DFT results

Compound	Symmetry	Case	Theory	Volume [A^3/atom]	measured
sinoite (disilicon dinitride oxide)	-	-1.5% uniaxial strain along [001]	r2SCAN meta-GGA	11.7	unstrained Si2N2O (Cmc21): volume = 11.76 Å³/atom (diffraction)
Ag₂TeI₄	I4/m	-	r²SCAN+rVV10	35.0	-
TlLaOSe	C2/m	-	r²SCAN+rVV10	23.9	-
Ca₂SrAl₂As₄	C2/m	-	PET-MAD-S 1.6 (machine-learned potential)	24.9	-
Ca2HfZrSb4	P2/m	-	MS-PBEl	28.3	-
Ba₈GeN₂	C2/m	-	r²SCAN+rVV10	52.5	-
RbKCa₂Sb₂	P4mm	-	r2SCAN meta-GGA	40.3	-
Ge2SiAs3	C2/m	-	r²SCAN+rVV10	23.4	-
Ca₃Rh₄Sn₄	I4̄3m	-	r2SCAN meta-GGA	23.1	-
Ca₃Au₂Al₄	C2/m	-	r2SCAN meta-GGA	23.0	-
CsAcTe₂	P6₃/mmc	-	HSEsol	44.6	-
AgTaWO6	Ima2	-	r²SCAN+rVV10	15.3	-
Al₃Se₂S₂	C2/m	-	DFT (PBEsol)	18.7	-
HfTiMo₂O₁₀	P1̄	+0.8% uniaxial strain along [001]	SevenNet-l3i5 (machine-learned potential)	16.6	-
MgSnSe₂	P3m1	-	SevenNet-l3i5 (machine-learned potential)	29.3	-
Hf₂₂N₂₃	P3̄m1	-	r2SCAN meta-GGA	12.0	-
magnesium niobate (MgNb₂O₆)	Amm2	-	HSE06 hybrid DFT	17.0	MgNb2O6 (Pbcn): volume = 11.31 Å³/atom (diffraction)
MgV₆O₅F₁₉	P1	-	r²SCAN+U+rVV10	12.0	-
BaCl2F8	I-4	-	r2SCAN meta-GGA	15.8	-
Tl₄Ac₃ScS₈	R3̄m	-	r²SCAN+rVV10	28.9	-
SiAsH	Pm	-	r²SCAN+rVV10	17.4	-
Sr₄AuIn	Pnma	-	r2SCAN meta-GGA	37.8	-
ZrFe10Si2	Immm	-	r2SCAN meta-GGA	12.5	-
CoFe7	Fm-3m	-	r2SCAN meta-GGA	11.9	-
PrAlGe₂	P3̄m1	-	r2SCAN meta-GGA	22.5	-
LaYScAlO₆	R3	-	r2SCAN meta-GGA	12.4	-
HfZrS₂Se₂	P2/m	-	rev-vdW-DF2	23.6	-
Ca2SnO4	Pccn	-	r2SCAN meta-GGA	13.6	Ca2SnO4 (Pbam): volume = 13.02 Å³/atom (diffraction)
Ni₆FeO₇	C2/c	-	r²SCAN+U	9.3	-
Sr₃Cu₂O₄Cl₂	I4/mmm	-	r2SCAN meta-GGA	16.0	-
lithium azide (LiN₃)	C2/m	-	r2SCAN meta-GGA	10.5	-
FeRh6B3	Cm	-	r2SCAN meta-GGA	11.4	-